DFT results

Calculations on Fe5SiB2 in I4/mcm with DFT-r2SCAN yield a density of 6.91 g/cc, an E_hull (compound itself excluded from the hull) of -3 meV per atom, a cohesive energy per atom of 5.31 eV per atom and a DOS at the Fermi level of 0.52 per eV per atom.

Calculations on KIrSnH₆ in #160 with DFT-r2SCAN yield a ΔEf of -0.17 eV per atom.

With DFT-PBEsol, we obtain for a film, in (11-20) orientation, of Ca₂N (~9 Å thick) a unit-cell parameter a of 6.161 Å, a b lattice parameter of 6.673 Å, an average nearest-neighbor distance of 2.267 Å and a thickness excluding van der Waals radii of 7.066 Å.

In the lab, unstrained MgB2 (P6/mmm) shows a band gap of 0 eV (a metal, no gap). Calculations on AlB2-type MgB2 in P6/mmm (-1.6% biaxial strain in the (11-20) plane) with DFT-PBEsol yield a theoretical energy gap of 0.00 eV.

Calculations on Ti6Mn7H2 in C2/m with DFT-PBEsol yield a magnetic moment per atom of 0.00 μ_B/atom.

Calculations on SrRhIO₆ in #149 with r2SCAN+rVV10 yield a density of 5.50 g/cc and a cohesive energy per atom of 4.27 eV per atom.

With DFT-PBE, we obtain for Gd2Mo2C3 in C2/m a density of 8.49 g/cc, an E_hull (compound itself excluded from the hull) of -66 meV per atom, a cohesive energy per atom of 6.54 eV per atom and a DOS at the Fermi level of 0.28 per eV per atom.

Experimentally, TaTe2 (monoclinic, C2/m) has a density of 9.16 g/cm³. With r2SCAN+rVV10, we obtain for 1T-TaTe₂ in #164 a density of 8.83 g/cc, an E_hull (compound itself excluded from the hull) of 39 meV per atom, a cohesive energy per atom of 4.84 eV per atom and a DOS at the Fermi level of 0.59 per eV per atom.

Calculations on TiPtZn₂ in #216 with r2SCAN+rVV10 yield a magnetic moment per atom of 0.00 μ_B/atom.

Calculations on SrGa2Ge2O8 in P21/c with r2SCAN, averaged at 300 K yield a ⟨mh*⟩ of 9.64 m_0.

With r2SCAN+U, we obtain for CeCoF6 in R-3 (remark: the magnetic order is undecided) a maximum local moment m_max of 2.65 Bohr magnetons, a magnetisation μ0M of 0.00 T and a magnetic energy difference ΔE = E_other − EFM (lowest-energy other order) of 0.0 meV per magnetic atom.

When CaHo2S4 (Pnma) is measured, the density is 5.1 g/cm³ (orthorhombic). Calculations on CaHo₂S₄ in #62 with r2SCANh yield a density of 5.06 g/cc and an E_hull (compound itself excluded from the hull) of -11 meV per atom.

Calculations on ScInGaN₃ in #156 with DFT-PBE yield a volume per atom of 11.5 Å³ per atom.

Calculations on MgSiS₃ in #148 with PET-OMAD-S (machine-learned potential) yield an elastic stiffness c44 of 38.99 GPa, a Poisson's ratio (Voigt–Reuss–Hill average) of 0.278, a longitudinal wave velocity of the polycrystalline aggregate of 7.154 km/s, a vt (polycrystal) of 3.966 km/s and an elastic Debye temperature θD of 506.1 K.

Calculations on alpha-GaN (under uniaxial strain of +2.4% in the [1-100] direction, other dimensions fixed) with GFN1-xTB (tight binding) yield a lowest ω_opt(Γ) (< 0 if imaginary) of 96.72 1/cm.

With r2SCAN+U, we obtain for VOCl2 in Ama2 a volume per atom of 19.9 Å³ per atom.

With DFT-PBE, we obtain for YZrBi in #139 a density of 8.08 g/cc, an E_hull (compound itself excluded from the hull) of 31 meV per atom, a cohesive energy per atom of 4.89 eV per atom and a DOS at the Fermi level of 1.10 per eV per atom.

Calculations on OsO₂ in #136 ((001) plane strained biaxially by +2%) with DFT-PBEsol yield a strain along the (001) plane normal of -1.417 %.

Measurements on PbTiO3 (P4mm) at ambient pressure find a volume of 12.63 Å³/atom (diffraction). With DFT (LDA), we obtain for tetragonal PbTiO3 in P4mm (at 10 GPa) a volume per atom of 11.3 Å³ per atom.

Calculations on B2 ScAg in Pm-3m with DFT-r2SCAN yield an intrinsic resistivity at 300 K of 19.2 μΩ-cm.

Calculations on Y₂Ni₆Zn₁₁ in #166 with DFT-r2SCAN yield a density of 7.75 g/cc, a cohesive energy per atom of 3.03 eV per atom and a DOS at the Fermi level of 0.57 per eV per atom.

Calculations on LiAu₂F₆ in #15 with DFT-r2SCAN yield a density of 6.46 g/cc and a cohesive energy per atom of 3.06 eV per atom.

With r2SCAN+D4, we obtain for Cd(OH)Br in #186 a density of 5.39 g/cc and an E_hull (compound itself excluded from the hull) of -17 meV per atom.

In experiments on AlAs (F-43m) at ambient pressure, the electron mass is 0.35 m_e (density-of-states, approximate). Calculations on zinc blende AlAs in #216 (under 1.5 GPa) with DFT-r2SCAN yield a CBM effective mass of 0.31 m_0.